Computed values

1. SrCaPtGa in Amm2: DFT (r2SCAN) states at Fermi level with spin-orbit coupling 0.59 per eV per atom
2. (NH4)2TiF6 in P-3m1: r2SCAN+rVV10 electron mass (in the ab plane) 36 m_e, electron mass (along c) 32 m_e
3. EuF2 in Fm-3m: DFT (r2SCAN) volume 16.3 Å³/atom [measured: volume 16.23 Å³/atom (diffraction)]
4. Y3InO6 in R-3, point defect Va_O, site 18f at 0.03 0.21 0.4: r2SCAN with HSE06 band edges (remark: further charges may be stable) unpaired electrons (charge +2) 0.00, unpaired electrons (charge +1) 1, unpaired electrons (charge 0) 0.00